1. Tl2HfSi2O7 (P21/m, monoclinic): r²SCAN m_e* 0.93 m_e
2. K4CdNp3O12 (Im-3m, cubic): r²SCAN+U E_f -2.6 eV per atom
3. CaPtIn (Pnma): r²SCAN √⟨u_a²⟩ of In at 298 K 0.096 Å, rms displacement of In along the b axis at 298 K 0.093 Å, root mean square atomic displacement (In, ∥ c, 298 K) 0.088 Å
4. K3Co2F7 (C2, monoclinic): HSE maximum absolute local magnetic moment on Co (atomic-sphere integration) 2.63 Bohr magnetons
5. HfZrIn (P4/nmm, tetragonal): MACE-MPA-0 (machine-learned potential) lowest optical-branch frequency at the BZ center (negative for an imaginary mode) 56.02 cm^-1
6. CuZn3W4O16 (P2, monoclinic): r²SCAN N_V (300 K) 1.5e+20 cm⁻³, energy separation to the next valence band of the same spin 0.79 eV, ΔE to VB top of opposite spin 0.50 eV
7. FeNi4 (Cmmm): r²SCAN incompressibility 212 GPa
8. NbPtS2Se2 (P-3m1): DFT-LDA mean atomic volume 19 Å³ per atom
9. ZrSnS2Te2, Br_S center (next to 2 Sn and 1 Zr) in a sheet, 1 in 12: r²SCAN unit-cell parameter a 3.853 Å, unit cell dimension b 6.938 Å, distance between the outermost atomic planes 3.659 Å, average bond length at the dopant site (3 nearest neighbors) 3.035 Å, ΔA_atom/A_atom 1.687 %
10. rutile titanium dioxide (P42/mnm, tetragonal), interstitial Br (Br_i) diffusion, 1- charge state: HSE (remark: In r2SCAN another form that isn't compact lies up to 0.2 eV below the one that the barrier counts from; The lowest form's or the saddle's largest moves, in the smaller cell and then in HSE06, add up to over 0.8 Å, so HSE06's value is less sure) migration energy (E_m) for three-dimensional transport 1.26 eV
11. La2PtCu (P21/m): r²SCAN orbital-resolved DOS at E_F for La 5d (eV⁻¹ per La atom) 1.25, orbital-resolved DOS at E_F for La 4f (eV⁻¹ per La atom) 0.12, orbital-resolved DOS at E_F for Pt 5d (eV⁻¹ per Pt atom) 0.15, orbital-resolved DOS at E_F for Cu 3d (eV⁻¹ per Cu atom) 0.073
12. Nb3MoS8 (R3m): LDA (VWN) density of states N(E) averaged over approximately E_F ± 0.4 eV 0.667 states/eV per atom
13. calcium metavanadate (C2/m, monoclinic): HSE theoretical energy band gap 4.5 eV
14. CoPd3 (P4/mmm, tetragonal), +2% biaxial strain in the (001) plane: PBEsol+SOC total magnetic moment per atom 0.7 μB/atom; vs experimental value: unstrained CoPd3 (alloy, Fm-3m): saturation moment per atom = 0.85 μB (magnetic induction)
15. C11H14BrNO3 (P21, monoclinic): r²SCAN+rVV10 average volume of carbon atoms by Bader partitioning 8.3 Å^3, average volume of hydrogen atoms by Bader partitioning 6.4 Å^3, average volume of oxygen atoms by Bader partitioning 14.1 Å^3, average volume of nitrogen atoms by Bader partitioning 23.4 Å^3, average volume of bromine atoms by Bader partitioning 37.8 Å^3
16. Fm-3m Co(100)/R-3m Sr3P2O8(01-15): r²SCAN+rVV10 with HSE06 band edges (remark: this method failed a lab check: a barrier's change between two metals on one substrate) n-type SBH 2.86 eV, p-type SBH 4.67 eV